Calculated properties

Task: estimate the r2SCAN+rVV10 shifted to the HSE06 gap result for C11H11CdNO5 [P-1].
Answer: 589 nm refractive index along an indicatrix axis inclined at 47° to a 1.61, real part of the refractive index at 589 nm with the electric field 11° off the b axis 1.74 and 589 nm refractive index along an indicatrix axis inclined at 43° to a 1.84

Task: estimate the r2SCAN with hybrid band edges result for the a-Zr0.7Hf0.3O1.22N0.52/4H-SiC interface (remark: a learned potential made the glass).
Answer: hole injection barrier 1.01 eV

Q: What does LDA give for a (010)-oriented surface of AlIn2As2Sb [Cm] (d_slab = 10.8 Å)?
A: The VBM depth below vacuum is 5.0 eV.

Q: What does r2SCAN with HSE06 band edges give for a P_{Si} center in Cu2SiSe3 [Cc]?
A: The (+/0) defect level above the top of the valence band is 0.44 eV, the (+/0) defect level below the bottom of the conduction band is 0.96 eV, the (0/−) defect level above the top of the valence band is 0.84 eV and the (0/−) defect level below the bottom of the conduction band is 0.56 eV.

As measured, KSbS2 (C2/c) has a thermal conductivity of 1.58 W/(m K) (300 K).
Q: What does r2SCAN+rVV10 give for KSbS2 [C2/c] (at 300 K)?
A: The κph is 1.7 W/mK, the lattice thermal conductivity κ_pure of isotopically pure material is 1.7 W/mK, the lattice thermal conductivity at a grain size of 100 nm is 1.4 W/mK, the phonon thermal diffusivity is 1.3 mm²/s, the CV/V is 1.36 MJ/(m³ K) and the heat-capacity-weighted anharmonic linewidth-to-frequency ratio in percent is 4.1.

Task: estimate the r2SCAN+rVV10 result for GdGaO3 (001) on top of SrTiO3 (110).
Answer: W_sep 3.15 J m⁻², shortest interatomic distance across the interface 1.91 Å and interface dipole Δ 0.132 eV

Q: What does r2SCAN+rVV10 give for Sn2BiTl3Te6 [C2/m]?
A: The tellurium 5s density of states at the Fermi energy per eV per tellurium atom is 0.013 and the tellurium 5p density of states at the Fermi energy per eV per tellurium atom is 0.60.

Task: estimate the r2SCAN result for GaAu2Ca [Pnma].
Answer: Bader partial charge averaged over Ca sites 1.44 e, Bader partial charge averaged over Au sites -0.91 e and Bader partial charge averaged over Ga sites 0.37 e

Task: estimate the r2SCAN+rVV10 result for C12H14Cl2N2Zn [C2/c].
Answer: mean Bader atomic volume of nitrogen 12.8 Å³, mean Bader atomic volume of hydrogen 5.8 Å³, mean Bader atomic volume of zinc 12.0 Å³, mean Bader atomic volume of carbon 11.1 Å³ and mean Bader atomic volume of chlorine 32.6 Å³

Task: estimate the HSE06 result for TaHfCN [R3m].
Answer: computed band gap 0.0 eV

Task: estimate the r2SCAN result for LiNaSeO4 [I-4].
Answer: mean Bader atomic volume of sodium 9.3 Å³, mean Bader atomic volume of lithium 3.2 Å³, mean Bader atomic volume of selenium 8.3 Å³ and mean Bader atomic volume of oxygen 19.4 Å³

Task: estimate the PBE0 result for the V_{La}-Zr_{La} associate in A-type lanthanum(III) oxide (remark: the host may rearrange around Zr_La–v_La(0)).
Answer: (0/2−) defect level above the top of the valence band 2.04 eV

Q: What does AM05 give for ordered YSi1.5Ge1.5 [C2/m]?
A: The computed band gap is 0.0 eV.

Task: estimate the r2SCAN result for PbAs2O6 [P-31m] (temp. 300 K).
Answer: median vg of heat-carrying phonons along the κ_max direction 2.5 km/s and median relaxation time τ of the heat carriers in the direction of maximum thermal conductivity 3.0 ps

Q: What does r2SCAN give for NaInOSe [Pmc21]?
A: The EFG Vzz (Na) is -0.70 ×10²¹ V/m², the (Vxx − Vyy)/Vzz at the Na site is 0.89, the unsigned quadrupole coupling constant (QCC) of Na is 1.75 MHz, the highest NQR transition frequency for Na is 0.982 MHz, the EFG Vzz (In) is -7.79 ×10²¹ V/m² and the (Vxx − Vyy)/Vzz at the In site is 0.14.

Task: estimate the PBEsol result for AuCuBa2 [R3m].
Answer: (ρλ)_avg over directions 32.34 10⁻¹⁶ Ω m², ρλ perpendicular to the c-axis 29.79 10⁻¹⁶ Ω m², ρ0λ along c 39.02 10⁻¹⁶ Ω m², polycrystalline Poisson's ratio ν (Hill average) 0.315, vL (polycrystal) 2.222 km/s and shear sound speed (polycrystalline) 1.155 km/s

Q: What does r2SCAN, against HSE06's band edges give for V on Ge's site in post-perovskite MgGeO3 [Cmcm]?
A: The donor ionisation energy (EC − ED) is 2.62 eV, the min(ET − EV, EC − ET) for the deepest defect level is 2.11 eV and the acceptor level above the VBM is 3.30 eV.

Q: What does r2SCAN + spin-orbit coupling give for PaK3S8 [I-42m]?
A: The Eg (r2SCAN+SOC) is 1.55 eV.

Q: What does r2SCAN+rVV10 give for ScLaAs [P4/nmm]?
A: The atomic volume is 25 A^3/atom.

Q: What does r2SCAN give for Y2AuZn3Al4 [P-4m2]?
A: The ε2 at 3 eV excluding the intraband (Drude) term is 18 and the ε2 at 5 eV excluding the intraband (Drude) term is 6.9.

Q: What does r2SCAN+U give for FeBiCaO5 [P21/c]?
A: The elastic tensor component C44 is 41.0 GPa, the elastic tensor component C55 is 35.0 GPa, the elastic tensor component C66 is 25.3 GPa, the elastic tensor component C15 is 5.2 GPa, the elastic tensor component C25 is -9.0 GPa and the elastic tensor component C35 is -13.8 GPa.

Q: What does WC give for Ga2Ag2Ca [P4/nmm]?
A: The DOS near EF (about ±0.2 eV) is 0.446 states/eV per atom.

Q: What does r2SCAN+rVV10 give for Pt(NH3)2Cl2 [P-1]?
A: The electron effective mass at 25° from [1−10] is 1.1 m_e, the electron effective mass at 21° from [110] is 1.6 m_e and the electron effective mass along a direction 12° from [001] is 8.0 m_e.

Q: What does r2SCAN give for TiNiSn (titanium nickel stannide) [Pnma]?
A: The EFG Vzz (Ti) is -1.19 ×10²¹ V/m², the (Vxx − Vyy)/Vzz at the Ti site is 0.84, the unsigned quadrupole coupling constant (QCC) of Ti is 7.11 MHz, the highest NQR transition frequency for Ti is 1.41 MHz, the EFG Vzz (Ni) is -1.88 ×10²¹ V/m² and the (Vxx − Vyy)/Vzz at the Ni site is 0.57.